Calculated properties

We ran r2SCANh on PbBiVO5 (P-1) (at 7.5 GPa) and found that its computed smallest direct gap is 3.758 eV.
Measurements on MgMoO4 (C2/m) find an optical gap of 4.97 eV (the energy at which the edge's Urbach tails converge, from 100 to 500 K, by optical absorption, on a single crystal). We ran r2SCAN+D3(BJ) on wolframite-type magnesium molybdate (pressure: 6 GPa) and found that its computed smallest direct gap is 2.999 eV.
When unstrained La1 N2 O1 Ta1 (alloy, Imma) is measured, the band gap is 2.0 eV (optical measurement). We ran PBEsol on orthorhombic La1 N2 O1 Ta1 (Fmmm, no. 69) (uniaxial strain ∥ [100]: +3%, transverse dimensions constant) and found that its computed smallest direct gap is 0.776 eV.
We ran HSE06 on monoclinic Cd2 Hg2 Mg2 S5 Te1 (C2, no. 5) and found that its computed smallest direct gap is 1.612 eV.
When In3GaAl6As6Sb4 (C2) (-1% uniaxial strain along [100]) is calculated with HSE06, the computed smallest direct gap is 1.361 eV, the energy relative to the unstrained cell is 0.559 meV/atom and the uniaxial stress, positive in tension is -0.623 GPa.
We ran r2SCANh on triclinic C<sub>14</sub>H<sub>6</sub>Br<sub>2</sub>O<sub>2</sub> (P-1, no. 2) (pressure: 6 GPa) and found that its computed smallest direct gap is 1.642 eV.
When Nb4Rh4Ga2BiSb (I-4) is calculated with HSE06, the computed smallest direct gap is 0.979 eV.
Experimentally, Sc2S3 (Fddd) has a band gap of 2.8 eV. We ran PBEsol on monoclinic scandium sesquisulfide (Sc<sub>2</sub>S<sub>3</sub>) (C2/m, no. 12) and found that its computed smallest direct gap is 1.191 eV.
We ran SG4 on tetragonal Bi1 Ca1 Cs1 (P4/nmm, no. 129) (pressure: 3 GPa) and found that its computed smallest direct gap is 1.541 eV.
When rhombohedral Cd2 Se1 Te1 (R3m, no. 160) is calculated with TASK, the computed smallest direct gap is 1.453 eV.
When rhombohedral K1 Li1 Nb2 S6 (R3, no. 146) is calculated with DD-r2SCANH, the computed smallest direct gap is 2.192 eV.
When the monoclinic Fr2 I5 Tl3 (010) surface (C2/m, no. 12) (film thickness 5.1 Å) is calculated with PBEsol, the computed smallest direct gap is 3.095 eV.